According to DFT-r2SCAN, ZrMoP (P-62m) has a √⟨u²⟩ per Cartesian component for Zr at 298 K of 0.058 Å, a √⟨u²⟩ per Cartesian component for Mo at 298 K of 0.052 Å and a √⟨u²⟩ per Cartesian component for P at 298 K of 0.060 Å.
According to r²SCAN with HSE06 band edges, substitutional F on the O site (F_O) in Li7TaO6 (R3) (on the 9b lattice site at 0.05, 0.68, 0.09) has a zero-phonon line (ZPL) for hole capture at q = 0 of 5.22 eV, an average vibrational quantum for hole capture by a center of charge 0 of 85 meV and an E_em (radiative h⁺ capture, initial charge 0) of 3.98 eV.
At the DFT-r2SCAN level, fct CoPt shows a magnetic polarization J of 1.07 T and a spin polarization ratio at the Fermi level of -59 %. Experiment gives it a net moment of 1.2 μB/atom.
At the r²SCAN+U level, BaMn(PO4)ClF (P2_1/c) shows a maximum spin moment within an atomic sphere of 3.33 μB and an energy by which the best altermagnetic configuration is favored over the best non-altermagnetic one of -4.6 meV per magnetic atom.
At the r²SCAN+rVV10 level, CsMnAs (P4/nmm) (at 300 K) shows a κ-weighted median phonon group velocity for transport along the least conductive direction of 0.85 km s⁻¹ and a median lifetime of heat-carrying phonons along the direction of lowest thermal conductivity of 15 ps.
At the DFT-PBEsol level, a neutral Zn vacancy (next to 4 Se) in Cd3Zn2Se4Te (R3m) (40-atom cell, from the pure elements) (remark: doubtful) shows a ΔE_f of 2.80 eV.
At the DFT-r2SCAN level, CrMnFeC (Pna2_1) shows a mean atomic volume of 9.9 A^3/atom.
According to DFT (LDA), Ti3MoIn2 (P4/mmm) has a DOS near E_F (about ±0.2 eV) of 0.652 states/eV per atom.